{"formula": "VPt3", "sg": "Pm-3m", "case": "uniaxial strain ∥ [111]: +2%", "xc": "HSE06", "V/N [Å^3/atom]": 15.0, "lab value": "unstrained VPt3 (Pm-3m): volume = 14.59 Å³/atom (diffraction)"}
{"formula": "MoPAs", "sg": "Cmc21", "case": "-0.75% isotropic strain within the (001) plane", "xc": "LDA", "V/N [Å^3/atom]": 15.1}